Simulation summary

Gd3Ag3Si2Ge (space group #189) was studied in PBEsol, where its bulk modulus K equals 94 GPa.

Within HSE06, ordered MgS0.125Se0.875 (space group #156) is found to have an average volume per atom of 25.8 Å3/atom.

Within a dielectric-dependent hybrid + SOC, the LaAlO3/NaNbO3 heterojunction on a (001) NaNbO3 substrate is found to have a valence-band edge of LaAlO3 above that of NaNbO3 of 0.203 eV, a computed E_g(LaAlO3) of 5.391 eV and a computed E_g(NaNbO3) of 3.531 eV.

C8H10N2 (space group #14) (at 2 GPa) was studied in non-SCC DFTB+LJ (tight binding), where its computed band gap equals 8.05 eV.

Ni3VO4(AsO4) (space group #12) was studied in r²SCAN+U, where its ω_max equals 919 cm⁻¹, its frequency of the uppermost LO branch as q → 0 equals 919 cm⁻¹, its mean vibrational frequency equals 397 cm⁻¹, its Debye temperature Θ_D based on the mean phonon frequency ⟨ω⟩ equals 762 K, its maximum phonon gap width Δω_max equals 132 cm⁻¹ and its zero-point vibrational energy equals 73.9 meV per atom.

MgGa2Te4 (space group #121) (at 600 K) was studied in r²SCAN+rVV10, where its median mean free path of heat-carrying phonons equals 27 nm, its median group speed of heat-conducting phonon modes equals 1.7 km/s and its median lifetime of heat-carrying phonons equals 15 ps.

Within r2SCAN, SrNi2AsP (space group #107) is found to have a Sr 4d partial density of states at the Fermi level per eV per Sr atom of 0.38, a Ni 3d partial density of states at the Fermi level per eV per Ni atom of 0.73, an As 4s partial density of states at the Fermi level per eV per As atom of 0.033, an As 4p partial density of states at the Fermi level per eV per As atom of 0.50 and a P 3p partial density of states at the Fermi level per eV per P atom of 0.49.

The (101) surface of ZrVGe (space group I4/mmm) (ending in half a plane of Zr over V) was studied in r2SCAN, where its workfunction equals 3.57 eV.

Within r²SCAN + SOC, conduction electrons in Ba2Ca2P2Se (space group #139) (remark: The undoped crystal's own electrons and holes change the coefficient by 10 μV/K or more up to 10¹⁹ per cm³ at 900 K, and the second set's often at heavier doping and lower temperature too. Those values hang on the gap, and on giving electrons and holes the same relaxation time. r2SCAN usually makes a gap too narrow. HSE06 gives these bands a gap of 1.00 eV) is found to have an absolute Seebeck coefficient S(T = 300 K) at doping level N = 1e+18 cm⁻³ of -394 μV/K, an absolute Seebeck coefficient S(T = 300 K) at doping level N = 1e+19 cm⁻³ of -206 μV/K and an absolute Seebeck coefficient S(T = 300 K) at doping level N = 1e+20 cm⁻³ of -72 μV/K.

Within r2SCAN, Si_Hf-Li_i in m-hafnium oxide is found to have an E(1-/1+) - E_VBM of 3.83 eV.

Within r²SCAN+rVV10, Cmcm Gd3NbO7 (100) on a Fm-3m Cs2TeCl6 (110) substrate is found to have a work of interfacial separation of 1.18 J/m2, a shortest nearest-neighbor distance across the interface of 1.82 Å and an interfacial dipole energy of -1.79 eV.

wurtzite indium phosphide (-1.5% biaxial strain in the (10-10) plane) was studied in r²SCAN0, where its computed direct gap E_g,dir equals 2.421 eV. Experiment gives InP (P63mc) a band gap of 1.42 eV (nanostructure, 300 K, photoluminescence).